Simulation summary

Task: estimate the r2SCAN+rVV10 result for orthorhombic BaRuSb₂ (Cmcm, no. 63).
Answer: D(EF) with spin-orbit interaction 0.58 per eV per atom

Q: What does r2SCAN+U shifted to the HSE06 gap give for monoclinic Li₄CoCr₃O₈ (P2/m, no. 10)?
A: The absorption threshold for vertical transitions at α = 1 μm⁻¹ is 4.04 eV, the computed optical absorption onset relative to Eg is 0.12 eV, the absorption threshold for vertical transitions at α = 10 μm⁻¹ is 4.28 eV, the 589 nm absorption coefficient due to k-conserving transitions is 0.00 per μm and the ideal solar conversion efficiency of a 0.5 micron thick PV cell without phonon-assisted absorption is 0.0 %.

Q: What does r2SCAN give for monoclinic Ca₂RhSnO₆ (P2₁/c, no. 14)?
A: The average spin moment per Rh atom including induced moments is 1 μB.

Q: What does r2SCAN give for orthorhombic aluminum antimonate (Cmmm, no. 65)?
A: The rms vibrational amplitude of aluminum along a single axis at T = 298 K is 0.057 angstrom, the rms vibrational amplitude of antimony along a single axis at T = 298 K is 0.047 angstrom and the rms vibrational amplitude of oxygen along a single axis at T = 298 K is 0.065 angstrom.

Task: estimate the r2SCAN result for Sr6Ca5Mg (Immm).
Answer: hull distance 50 meV per atom, cohesive energy Ec 1.88 eV per atom and density ρ 2.19 g/cm³

Q: What does WC give for Al substituting for In in InGa3Sb4 (P3m1) (1 in 4)?
A: The computed energy gap between occupied and unoccupied states is 0.000 eV.

Q: What does HSE06 give for tetragonal Al₄NAs₂Sb (I-4, no. 82)?
A: The atomic volume is 20.1 Å³ per atom.

Q: What does r2SCAN give for cubic HfMnCo₂ (Fm-3m, no. 225)?
A: The D(EF) with spin-orbit interaction is 0.38 per eV per atom and the cohesive energy with SOC is 4.97 eV per atom.

Task: estimate the HSE06 result for hexagonal MgWC₂ (P6₃/mmc, no. 194) (no spin).
Answer: atomic volume 11.2 Å³ per atom

Q: What does r2SCAN+rVV10 give for Cs3NaIn2Br6 (C2/m)?
A: The mh* (12° from a) is 1.6 mₑ, the hole effective mass along the b axis is 2.6 mₑ and the hole eff. mass (12° from ab-plane normal) is 10 mₑ.

Task: estimate the r2SCAN+rVV10 result for orthorhombic MgCd₂Se₃ (Imm2, no. 44).
Answer: modulus of rigidity (G) 15.3 GPa, E-modulus 41.8 GPa, Poisson's ratio (μ) 0.37, density ρ 4.88 g/cm³, bulk modulus (K) 52.7 GPa and universal elastic anisotropy index 1.3

Task: estimate the PBEsol result for rhombohedral ZnGa₄As₄S (R3m, no. 160).
Answer: computed widest band gap in the vicinity of the Fermi level 0.505 eV and computed energy gap between occupied and unoccupied states 0.505 eV

Q: What does r2SCAN+U with independent particles and r2SCAN+U's gap give for tetragonal gadolinium cuprate (I4/mmm, no. 139) (on the r2SCAN+U structure)?
A: The optical dielectric constant is 5.73.
In the lab, it shows an electronic permittivity of 5.9 (single crystal, in the basal plane, 300 K, infrared reflectance).

Q: What does r2SCAN give for the (0001) surface plane of rhombohedral SZO (R-3, no. 148)?
A: The surface ionization potential is 3.55 eV.

Task: estimate the MACE-MPA-0 (machine-learned potential) result for cubic CrFeRhGe (F-43m, no. 216).
Answer: ΔEf -0.10 eV per atom

Q: What does r2SCAN + spin-orbit coupling give for free holes in rhombohedral Sr₃ZnPtO₆ (R-3c, no. 167)?
A: The thermopower at 900 K for a doping level of 1e+18 cm⁻³ is 785 μV K⁻¹, the thermopower at 900 K for a doping level of 1e+19 cm⁻³ is 586 μV K⁻¹, the thermopower at 900 K for a doping level of 1e+20 cm⁻³ is 388 μV K⁻¹ and the thermopower at 900 K for a doping level of 1e+21 cm⁻³ is 184 μV K⁻¹.

Task: estimate the PBEsol result for hexagonal Sn₂PbSi (P-6m2, no. 187) (-1% uniaxial strain along [0001]).
Answer: min. optical phonon freq. at Γ (imag. as negative) 17.18 1/cm

Q: What does r2SCAN + spin-orbit coupling give for AgCuAl2Te4 (I-4)?
A: The intrinsic a-axis conductivity normalised by the relaxation time τ at 900 K is 0.00046 ×10¹⁸ per Ω m s and the intrinsic electrical conductivity in the c direction divided by the relaxation time at 900 K is 0.00044 ×10¹⁸ per Ω m s.

Task: estimate the r2SCAN result for tetragonal ZrTiGe₂Sb₂ (P4mm, no. 99).
Answer: real part ε1 of the complex permittivity for 633 nm light 19 and absorptive part ε2 of the complex permittivity for 633 nm light 22

Task: estimate the r2SCAN result for orthorhombic Ca₃InAl (Cmcm, no. 63).
Answer: single-crystal elastic constant C44 30.2 GPa, single-crystal elastic constant C55 11.7 GPa and single-crystal elastic constant C66 30.0 GPa

Q: What does HSE06 give for monoclinic Na₃NdTm₂Te₆ (C2/m, no. 12) (remark: 4f levels left out)?
A: The computed E_gap is 1.78 eV.

Q: What does r2SCAN with HSE06 band edges give for a Cu interstitial in delta-tungsten(VI) oxide (remark: further charges may be stable)?
A: The emission linewidth at 300 K for hole capture by the +1 charge state is 0.56 eV.

Task: estimate the r2SCAN+rVV10 with HSE06 band edges result for a film of zinc-blende BN(100) on tetragonal Cu₂CdSnS₄(001).
Answer: valence band lineup (BN measured from Cu₂CdSnS₄) -0.927 eV and conduction band lineup (BN measured from Cu₂CdSnS₄) 3.80 eV

Q: What does r2SCAN give for orthorhombic LaZnGa₂ (Cmcm, no. 63)?
A: The real part ε1 of the complex permittivity for 633 nm light is -2.1 and the absorptive part ε2 of the complex permittivity for 633 nm light is 30.

Q: What does PBEsol give for monoclinic Mg₆Cd₂Zn₄Te₃S₉ (Pm, no. 6)?
A: The median ħω of optical transitions is 5.560 eV.

Q: What does r2SCAN+rVV10 give for TlSb2Cl7 (P-1)?
A: The number of electrons in occupied 3p states per Cl atom is 5.4 and the mean energy of the filled chlorine 3p states measured from the valence band edge is -2.07 eV.

Task: estimate the r2SCAN+rVV10 result for SrZr2Se4 (Cmcm).
Answer: mean net atomic charge of Sr from Bader analysis 1.51 e, mean net atomic charge of Zr from Bader analysis 1.82 e and mean net atomic charge of Se from Bader analysis -1.29 e

Task: estimate the r2SCAN+rVV10 result for C14H10Cl2N2O (P-1).
Answer: electron band mass 9.00 mₑ

Task: estimate the r2SCAN+rVV10 result for an Ir(111)/zircon-structured ZrSiO₄(101) stack (remark: this method failed a lab check: a work of adhesion's change between two substrates).
Answer: ideal work of separation (W_sep) 1.15 J m⁻², work of adhesion (lesser of the work of separation and twice the metal surface energy) 1.15 J m⁻² and wetting angle 127 degrees

Task: estimate the r2SCAN result for trigonal Zr₆O (P-31m, no. 162).
Answer: a-axis plasma energy 2.4 eV and plasma energy along the c axis 3.7 eV

Q: What does HSE06 + spin-orbit coupling give for free carriers (electrons) in rhombohedral Sb₂SiTe₄ (R-3m, no. 166)?
A: The maximum PF/τ at 300 K is 34 ×10¹⁰ W/(m K² s) and the maximum PF/τ at 600 K is 88 ×10¹⁰ W/(m K² s).

Q: What does r2SCAN give for monoclinic CoNi₂ (C2/c, no. 15)?
A: The Fermi-level density of states is 0.87 per eV per atom.